Simulation summary

Task: estimate the HSE06 result for Rb₃Pa₂USe₆ in C2/m, #12.
Answer: calculated band gap 0.00 eV

Q: What does PBEsol give for FrNa₂TaO₄ in I4̄2m, #121?
A: The mean electron mass is 0.48 m_e.

Task: estimate the r2SCAN result for lithium magnesium germanate in Pmn2₁, #31 (300 K).
Answer: frequency below which heat is carried (50%) 89 cm-1 and frequency below which heat is carried (90%) 260 cm-1

Task: estimate the HSE06 result for Ba₂Ag₂SeTeF₂ in P4mm, #99 (biaxially strained by +3% in the (100) plane) (remark: without LO-TO splitting).
Answer: top optical phonon 242 cm-1

Task: estimate the r2SCAN result for BaCd in Pm3̄m, #221.
Answer: energy of formation -0.35 eV/atom

Q: What does r2SCAN give for SrCu₄Sn₂ in I4/mcm, #140 (remark: metallic, and in good metals electrons carry most of the heat)?
A: The bulk over shear modulus is 2.34, the longitudinal sound speed is 4.22 km/s, the transverse sound speed is 2.20 km/s, the mean sound speed is 2.46 km/s, the Debye temperature is 277 K and the minimum lattice thermal conductivity is 0.69 W/(m K).

Q: What does r2SCAN give for Ca2PtP2 in C2/m?
A: The plasma frequency is 2.96 eV, the rms Fermi velocity is 5.13 ×10⁵ m/s, the resistivity times mean free path is 31.1 ×10⁻¹⁶ Ω m², the lowest plasma frequency is 0.98 eV, the highest plasma frequency is 4.64 eV and the resistivity times mean free path along best axis is 13.7 ×10⁻¹⁶ Ω m².

Q: What does r²SCAN+rVV10 give for Ba₂TiS₄ in P2₁/m, #11?
A: The bulk over shear modulus is 2.09, the longitudinal sound speed is 3.79 km/s, the transverse sound speed is 2.05 km/s, the mean sound speed is 2.28 km/s, the Debye temperature is 224 K and the minimum lattice thermal conductivity is 0.48 W/(m K).

Q: What does r2SCAN give for CaZn(AsO4)(OH) in P212121?
A: The largest Pockels coefficient is 0.07 pm/V, the largest n3r is 0.43 pm/V and the largest n3r over the permittivity along the field is 0.04 pm/V.

Task: estimate the r2SCAN result for Ca₂Au₄Al₃Sn in P4̄m2, #115.
Answer: nearest neighbours (Au–Al) 2.48 Å, nearest neighbours (Au–Sn) 2.73 Å and nearest neighbours (Ca–Au) 3.32 Å

Q: What does r2SCAN give for Cd₃IrO₆ in P2/c, #13?
A: The largest atomic moment is 1.08 μB, the magnetisation is 0.00 T and the lead of parallel spins over the best other order is -56 meV per magnetic atom.

Q: What does r²SCAN+rVV10 give for RbPbSb in Pnma, #62?
A: The energy of formation is -0.42 eV/atom.

Task: estimate the SevenNet-l3i5 (machine-learned potential) result for Hf₄CrCN₄ in I4mm, #107.
Answer: lowest optical phonon at the zone centre (negative if imaginary) 68.45 cm⁻¹

Q: What does r2SCAN give for TaIrGa in P6̄m2, #187?
A: The field gradient Vzz (Ta) is -22.2 ×10²¹ V/m², the field gradient's asymmetry (Ta) is 0.00, the quadrupole coupling size (Ta) is 1700 MHz, the highest NQR line (Ta) is 364 MHz, the field gradient Vzz (Ga) is 13.5 ×10²¹ V/m² and the field gradient's asymmetry (Ga) is 0.00.

Task: estimate the r2SCAN result for InAlP₂(110) with a TaAl₃ overlayer.
Answer: interface energy 1.21 J/m²

Q: What does r2SCAN give for BaMg in Pm3̄m, #221?
A: The bulk modulus is 17 GPa.

Task: estimate the r2SCAN result for ordered Ta₀.₆Nb₀.₄C in Immm, #71 (biaxially strained by +2.25% in the (010) plane).
Answer: lattice constant a 3.229 Å, lattice constant b 4.442 Å, lattice constant c 16.16 Å, density 11.30 g/cm³, mean distance to the nearest neighbour 2.221 Å and shortest distance from Nb to its first shell of neighbours 2.221 Å

Task: estimate the PBEsol result for TaTe4 in P4/mcc.
Answer: volume 28.7 Å³/atom
In the lab, TaTe4 (P4cc) shows a volume of 28.89 Å³/atom (diffraction).

Task: estimate the r2SCAN result for perovskite ScRhO₃.
Answer: energy of formation -2.35 eV/atom

Q: What does r²SCAN+rVV10 give for Cs2PbS2 in P21/c?
A: The electron mass (at 6° from [10−1]) is 0.70 m_e, the electron mass (along b) is 1.3 m_e and the electron mass (at 13° from [101]) is 1.6 m_e.

Q: What does r2SCAN give for Zn₂InGa₆ in P4/mmm, #123?
A: The calculated band gap is 0.00 eV.

Task: estimate the r2SCAN result for NpAl₂ in Fd3̄m, #227.
Answer: states at Fermi level with spin-orbit coupling 0.62 per eV per atom

Q: What does HSE12s give for dihafnium sulfide in P3̄m1, #164?
A: The calculated band gap is 0.00 eV.

Q: What does HSE06 give for Ta replacing Ti in Ti₂W in P3̄m1, #164 (on 1 of 36 sublattice sites) (remark: doubtful: the cell isn't fully relaxed)?
A: The density of states within about 0.4 eV of the Fermi level is 1.006 states/eV per atom.

Task: estimate the r2SCAN result for Y₂ScAg₂ in P4/mbm, #127.
Answer: field gradient Vzz (Y) 1.79 ×10²¹ V/m², field gradient's asymmetry (Y) 0.74, field gradient Vzz (Sc) 1.24 ×10²¹ V/m², field gradient's asymmetry (Sc) 0.00, quadrupole coupling size (Sc) 6.60 MHz and highest NQR line (Sc) 1.42 MHz

Task: estimate the r²SCAN with HSE06 band edges result for the H interstitial in lead uranate in Pbcm, #57 (in the growth limit that most favours this defect).
Answer: formation energy with Fermi level in mid gap 0.20 eV

Q: What does r2SCAN give for Mg₂AgIn₃ in Pmm2, #25?
A: The reflectance (450 nm) is 82 %, the reflectance (550 nm) is 83 %, the reflectance (633 nm) is 81 % and the reflectance (650 nm) is 81 %.

Task: estimate the r²SCAN+rVV10 result for Cs₃YNp₂Se₆ in C2/m, #12.
Answer: calculated band gap 0.71 eV

Task: estimate the r2SCAN result for KNaHfF₆ in P3̄1c, #163.
Answer: electron density of states mass 0.64 m_e, effective density of conduction states at 300 K 1.3e+19 per cm³, distance to the next conduction band 0.56 eV, hole density of states mass 44 m_e, effective density of valence states at 300 K 7.4e+21 per cm³ and distance to the next valence band 0.00 eV

Task: estimate the PBE0 result for N replacing O adjacent to Al replacing Zn in indium gallium zinc oxide in P2/m, #10 (alloy in an ordered configuration) (remark: Al_Zn–N_O(+5) has rearranged away from the named sites; Al_Zn–N_O(+5) may not be converged; the host may rearrange around Al_Zn–N_O(+5)).
Answer: transition level above valence band (+5/+1) 0.95 eV

Task: estimate the r²SCAN+rVV10 result for BaSr3Ni in I4mm.
Answer: states at the Fermi level per eV per atom of its element (Ba 5d) 0.77, states at the Fermi level per eV per atom of its element (Sr 4d) 0.52 and states at the Fermi level per eV per atom of its element (Ni 3d) 0.14

Q: What does r2SCAN give for Ni₂₁InB₂₀ in Pm3̄m, #221?
A: The rms displacement along one axis at 298 K (Ni) is 0.073 Å, the rms displacement along one axis at 298 K (In) is 0.105 Å and the rms displacement along one axis at 298 K (B) is 0.067 Å.